{"compound": "MoS3SeTa", "space_group": "No. 8", "system": "2D slab, 2 layers", "method": "r2SCAN+D3(BJ)", "cleavage energy Ecl [J m-2]": 0.50}
{"compound": "Co2NTa4", "space_group": "No. 227", "method": "r2SCAN", "average Ta Bader charge [e]": 0.94, "average Co Bader charge [e]": -0.93, "average N Bader charge [e]": -1.88}
{"compound": "VMn4Al3", "space_group": "P4/mmm", "method": "r2SCAN with spin–orbit coupling", "μ₀M_spin [T]": 1.14}
{"compound": "Ta3VCr7Al", "space_group": "P3m1", "method": "r2SCAN", "mean imaginary dielectric constant ε₂ due to interband transitions at wavelengths of 800 to 2500 nm": 52}
{"compound": "zircon-type LuO4V", "space_group": "No. 141", "system": "+1% uniaxial strain along [110], other dimensions held", "method": "HSE06", "calculated Eg^dir [eV]": 4.441, "lab value": "unstrained LuO4V (I41/amd): band gap = 3.76 eV (optical absorption)"}
{"compound": "Ba2Pd4ZnGa3", "space_group": "P-4m2", "method": "r2SCAN", "g(EF) [per eV per atom]": 0.50}
{"compound": "Ca3Rh2Pd2As4", "space_group": "P-3m1", "method": "r2SCAN", "mean imaginary dielectric constant ε₂ due to interband transitions at wavelengths of 800 to 2500 nm": 20}
{"compound": "OTi3Zn", "space_group": "No. 194", "method": "PBEsol", "minimum optical phonon frequency ω_min at the Γ point (imaginary modes negative) [1/cm]": -130.4}
{"compound": "half-Heusler TiCoAs", "space_group": "F-43m", "method": "r2SCAN", "Ti-projected mean phonon frequency [1/cm]": 259, "Co-projected mean phonon frequency [1/cm]": 239, "As-projected mean phonon frequency [1/cm]": 207}
{"compound": "Cd3Cu", "space_group": "No. 25", "method": "PET-OMAD-S (machine-learned potential)", "minimum optical phonon frequency ω_min at the Γ point (imaginary modes negative) [1/cm]": 79.54}
{"compound": "Ir3Ti4W", "space_group": "No. 139", "method": "PBEsol with spin–orbit coupling", "resistivity temperature coefficient α at 300 K [% per K]": 0.36, "resistivity ρ at T = 77 K [micro-ohm cm]": 6.7, "resistivity of a 8 nm nanowire along the most favorable of the three axes at 300 K [micro-ohm cm]": 46, "current-weighted MFP at 300 K [nm]": 4.0, "Drude relaxation time at 300 K [fs]": 9.6, "κe (Wiedemann–Franz, 300 K) [W m⁻¹ K⁻¹]": 18}
{"compound": "Ca2K3O6W", "space_group": "No. 12", "method": "r2SCAN+U", "calculated direct gap Eg^dir [eV]": 1.76, "calculated band gap including spin-orbit coupling [eV]": 1.74}